| Compound | Space group | System | Method | Remark | Result | lab value |
|---|---|---|---|---|---|---|
| Zn29.3Ge10.9In3.5O56.3 glass | - | - | r²SCAN+rVV10 | a learned potential made the glass | phonon heat capacity C_v(500 K) in the harmonic approximation 0.558 J/g·K; phonon heat capacity C_v(600 K) in the harmonic approximation 0.576 J/g·K | - |
| Sr2Al7Si | P-4m2 | - | DFT-r2SCAN | - | interband ε_2 averaged over 800–2500 nm 24 | - |
| RbGaH2 (rubidium gallium hydride) | Pnma | T/K = 300 | DFT-r2SCAN | - | ω at 50% κ_ph accumulation (100 nm grains) 50 cm^-1; ω at 90% κ_ph accumulation (100 nm grains) 221 cm^-1 | - |
| La-Au-Ga compound La3Au9Ga2 | Immm | - | DFT-r2SCAN | - | maximum ρλ over the transport axes 28.5 ×10⁻¹⁶ Ω m² | - |
| Y3Ag3TiS8 (yttrium silver titanium sulfide) | R-3m | - | r²SCAN shifted to the HSE06 gap | - | refractive index n (λ → ∞) 2.65; ε_inf 7.01; real refractive index (589 nm) 3.26; optical birefringence (λ → ∞) 0.088; refractive-index anisotropy at 589 nm 0.198; direct absorption edge (α = 1 μm⁻¹) 1.98 eV | - |
| Ta-V-Cr-Ru compound TaVCrRu | P4mm | - | DFT-PBEsol | - | formation energy -0.2 eV atom⁻¹ | - |
| Co-Pd compound Co8Pd | I4/mmm | - | DFT-r2SCAN | - | unscreened free-carrier plasma energy ħω_p 6.80 eV; plasmonic FOM (−Re ε/Im ε) at 633 nm 0.46; fraction of incident sunlight absorbed by an opaque specimen 28 %; visible light transmittance of a 10 nm film 20 %; interband ε_2 averaged over 800–2500 nm 37 | - |
| Ra3In2O5Cl2 | I4/mmm | - | DFT-r2SCAN | without LO-TO splitting | maximum zone-center phonon frequency (no LO-TO splitting) 691 cm^-1 | - |
| CaC2-type BaO2 | - | -3% uniaxial deformation along [100] | DFT-r2SCAN | - | V/N 16 Å³ per atom | unstrained BaO2 (I4/mmm): volume = 16.33 Å³/atom (diffraction) |
| AgCuGeSe3 | Cc | Cu vacancy defect (Vac_Cu) | DFT-HSE06 | - | acceptor ionization energy (0/-) 0.16 eV; (0/-) charge transition level below the CBM 0.29 eV | - |
| Hf-Co-Pd compound Hf2CoPd | C2/m | - | r²SCAN with spin–orbit coupling | - | Co orbital moment for magnetization along the b axis 0.032 μB | - |
| BaCaPd2P2 (barium calcium palladium phosphide) | P-3m1 | - | DFT-r2SCAN | - | EFG V_zz (Ba) -11.3 ×10²¹ V/m²; Ba quadrupolar asymmetry parameter η_Q 0.00; absolute value of the nuclear quadrupole coupling constant of barium 64.6 MHz; highest ν_NQR(Ba) 32.3 MHz; EFG V_zz (Ca) -0.74 ×10²¹ V/m²; Ca quadrupolar asymmetry parameter η_Q 0.00 | - |
| Na2Mn(SO4)2·2H2O | P21/c | - | r²SCAN+U | - | RMS atomic displacement (O, a axis, 298 K) 0.122 Å; rms vibrational amplitude of O in the b direction at 298 K 0.128 Å; rms vibrational amplitude of oxygen in the c direction at 298 K 0.123 Å | - |
| Al5Ge | Cmmm | - | DFT-r2SCAN | - | second-order elastic constant C44 25.5 GPa; second-order elastic constant C55 29.2 GPa; second-order elastic constant C66 28.4 GPa | - |
| La6CoIn | C2/m | - | DFT-r2SCAN | - | formation energy -0.1 eV atom⁻¹ | - |
| BaAg2SiTe4 | I222 | - | r²SCAN+rVV10 | - | interband ε_2 at 3 eV 8.0; interband ε_2 at 5 eV 11 | - |
| marcasite-type RuAs2 | - | mobile holes (h⁺) | HSE06 with spin–orbit coupling | - | thermopower at 600 K for a doping level of 1e+18 cm⁻³ 628 μV K⁻¹; thermopower at 600 K for a doping level of 1e+19 cm⁻³ 432 μV K⁻¹; thermopower at 600 K for a doping level of 1e+20 cm⁻³ 252 μV K⁻¹; thermopower at 600 K for a doping level of 1e+21 cm⁻³ 127 μV K⁻¹ | - |
| sulvanite-type Cu3VSe4 | - | mobile holes (h⁺) | r²SCAN with spin–orbit coupling | The undoped crystal's own electrons and holes change the coefficient by 10 μV/K or more up to 10¹⁸ per cm³ at 900 K, and the second set's often at heavier doping and lower temperature too. Those values hang on the gap, and on giving electrons and holes the same relaxation time. r2SCAN usually makes a gap too narrow. HSE06 gives these bands a gap of 1.69 eV | maximum S²σ/τ at 300 K for abs(S) ≥ 100 μV/K 14 ×10¹⁰ W/(m K² s) | - |
| C39H32CuIOP2 | P1 | - | r²SCAN+rVV10 | - | convex hull distance ΔE_hull 171 meV/atom; cohesive energy per atom 5.16 eV atom⁻¹; density ρ 1.63 g/cc; ΔE_f with SOC -0.019 eV atom⁻¹ | - |
| βII-Li3VO4(230) surface | - | - | DFT-PBEsol | - | surface energy 0.5 J/m2 | - |
| Ti-Pt compound Ti3Pt4 | R-3 | - | DFT-r2SCAN | - | unscreened free-carrier plasma energy ħω_p 2.36 eV; minimum Drude plasma frequency over polarization directions 2.09 eV; lowest plasmon excitation energy 12.03 eV; fraction of incident sunlight absorbed by an opaque specimen 43 %; visible light transmittance of a 10 nm film 20 %; spectral width of the indefinite-permittivity range 0.00 eV | - |
| Y2ZnS4 (yttrium zinc sulfide) | Pnma | Al substitutional on Zn (Al_Zn) | r²SCAN with HSE06 band edges | - | zero-phonon line for hole capture in charge state 0 3.22 eV; relaxation energy E_rel (hole capture, initial charge 0) 0.23 eV; emission maximum assuming radiative hole capture by a center of charge 0 3.00 eV; spectral width of the emission at T = 300 K (h⁺ capture, initial q = 0) 0.26 eV | - |
| K2GeF6 | P-3m1 | Tb on K's site | DFT-HSE06 | further charges may be stable; 4f levels left out | (2+/0) charge transition level above the VBM 5.69 eV; (2+/0) charge transition level below the CBM 3.06 eV | - |
| Ba2Mg2As2O | P63/mmc | - | r²SCAN+rVV10 | - | K/μ 1.62; longitudinal acoustic velocity 4.59 km s⁻¹; shear-wave speed c_s 2.68 km s⁻¹; Debye-averaged speed of sound 2.97 km s⁻¹; T_Debye 303 K; minimum lattice contribution to the thermal conductivity 0.65 W m⁻¹ K⁻¹ | - |